First-principles data

Within HSE06, orthorhombic cesium palladium arsenide Cs₂PdAs₂ in No. 63 is found to have a computed Eg (direct) of 1.87 eV, a density of 4.97 g cm⁻³ and an energy above the lowest-energy combination of other phases of -110 meV atom⁻¹. tetragonal copper zinc gallium telluride CuZn₂GaTe₄ in No. 121 was studied in HSE06, where its computed Eg (direct) equals 1.68 eV, its density equals 5.67 g cm⁻³ and its energy above the lowest-energy combination of other phases equals 3 meV atom⁻¹. LuCd4O(BO3)3 in Cm (on the r2SCAN structure) was studied in DD-r²SCANH with spin-orbit coupling, where its computed Eg (direct) equals 5.22 eV. orthorhombic Ge₂SiO₆ in No. 72 was studied in HSE06, where its computed Eg (direct) equals 5.96 eV, its density equals 3.21 g cm⁻³ and its energy above the lowest-energy combination of other phases equals 34 meV atom⁻¹. Within HSE06, monoclinic sodium dysprosium iodide Na₃DyI₆ in No. 5 (remark: 4f levels left out) is found to have a computed Eg (direct) of 4.37 eV, a computed fundamental gap including spin–orbit effects of 3.96 eV and a computed lowest direct energy gap with spin–orbit effects of 4.19 eV. monoclinic Na₄CdSi₂Se₆ in No. 5 was studied in r²SCAN, where its computed Eg (direct) equals 2.91 eV. In experiments on Be3N2 (Ia-3), the band gap is 3.8 eV (film, ellipsometry). Within r²SCAN+rVV10, cubic beryllium nitride in No. 198 is found to have a computed Eg (direct) of 5.80 eV. Within HSE06, trigonal BaGeV₂O₈ in No. 147 is found to have a computed Eg (direct) of 4.93 eV and a computed fundamental gap including spin–orbit effects of 4.80 eV. monoclinic bismuth telluride BiTe₂ in No. 12 was studied in r²SCAN+rVV10, where its computed Eg (direct) equals 0.52 eV and its computed fundamental gap including spin–orbit effects equals 0.00 eV. In experiments on Gd3Ga5O12 (Ia-3d), the band gap is 5.7 eV (garnet, 298 K). Gd3Ga5O12 in Ia-3d was studied in r²SCAN0, where its computed Eg (direct) equals 6.45 eV. CsYTe2 in R-3m was studied in r²SCAN+rVV10, where its computed Eg (direct) equals 2.31 eV and its computed fundamental gap including spin–orbit effects equals 1.28 eV. VOBr in Pmmn was studied in HSE06, where its computed Eg (direct) equals 2.94 eV. Within r²SCAN, fluorite-type strontium fluoride is found to have a computed Eg (direct) of 7.71 eV. Within r²SCAN, ScGaSiO5 in P-1 is found to have a computed Eg (direct) of 4.99 eV. tetragonal cesium palladium iodide Cs₂PdI₆ in No. 139 was studied in HSE06, where its computed Eg (direct) equals 1.29 eV, its computed fundamental gap including spin–orbit effects equals 0.78 eV and its computed lowest direct energy gap with spin–orbit effects equals 1.18 eV. Within HSE06, tetragonal barium cobalt vanadate in No. 142 is found to have a computed Eg (direct) of 3.81 eV. KNa2PuCl6 in R3 was studied in HSE06, where its computed Eg (direct) equals 3.77 eV. Within HSE06, rhombohedral cesium americium sulfide CsAmS₂ in No. 166 is found to have a computed Eg (direct) of 2.09 eV. Within r²SCAN+rVV10, orthorhombic C₇H₅IO in No. 19 is found to have a computed Eg (direct) of 2.59 eV and a computed fundamental gap including spin–orbit effects of 2.51 eV. Experimentally, Cs3Bi2Br9 (P-3m1) has an optical gap of 2.84 eV (spectroscopic ellipsometry). Within HSEsol, Cs3Bi2Br9 in P-3m1 is found to have a computed Eg (direct) of 3.13 eV. Within vdW-DF3-opt2, monoclinic yttrium molybdenum oxide Y₂Mo₄O₁₅ in No. 14 is found to have a computed Eg (direct) of 3.34 eV. Within r²SCAN+rVV10, monoclinic rubidium potassium neptunium chloride Rb₂KNpCl₈ in No. 10 is found to have a computed Eg (direct) of 0.49 eV and a computed fundamental gap including spin–orbit effects of 0.32 eV. Within r²SCAN, monoclinic holmium yttrium actinium oxide HoYAc₂O₆ in No. 14 (remark: 4f levels left out) is found to have a computed Eg (direct) of 5.13 eV, a computed fundamental gap including spin–orbit effects of 4.97 eV and a computed lowest direct energy gap with spin–orbit effects of 5.08 eV. rhombohedral (S₁₂)(CO₂) in No. 166 was studied in HSE06+D3, where its computed Eg (direct) equals 3.59 eV, its density equals 1.94 g cm⁻³ and its energy above the lowest-energy combination of other phases equals 26 meV atom⁻¹. orthorhombic cesium sodium lithium chloride CsNa₂LiCl₄ in No. 63 was studied in HSE06, where its computed Eg (direct) equals 6.53 eV and its computed fundamental gap including spin–orbit effects equals 6.50 eV. Within r²SCAN+rVV10, trigonal V₂WSe₄S₂ in No. 156 is found to have a computed Eg (direct) of 0.79 eV and a computed fundamental gap including spin–orbit effects of 0.17 eV. tetragonal strontium cadmium technetium oxide SrCdTc₂O₈ in No. 82 was studied in HSE06, where its computed Eg (direct) equals 1.64 eV. CsRb3Tl2F6 in C2/m was studied in HSE06, where its computed Eg (direct) equals 5.35 eV, its computed fundamental gap including spin–orbit effects equals 5.08 eV and its computed lowest direct energy gap with spin–orbit effects equals 5.11 eV. Within HSE06, B3O3F3 in R-3c is found to have a computed Eg (direct) of 9.13 eV. Within HSE06, triclinic C₁₇H₁₄O₆ in No. 2 is found to have a computed Eg (direct) of 3.05 eV and a computed fundamental gap including spin–orbit effects of 3.05 eV. Within HSE06, tetragonal intermetallic Rb₂EuCdBi₂ in No. 115 is found to have a computed Eg (direct) of 0.75 eV. tetragonal NaCaOF in No. 123 was studied in HSE06, where its computed Eg (direct) equals 5.16 eV.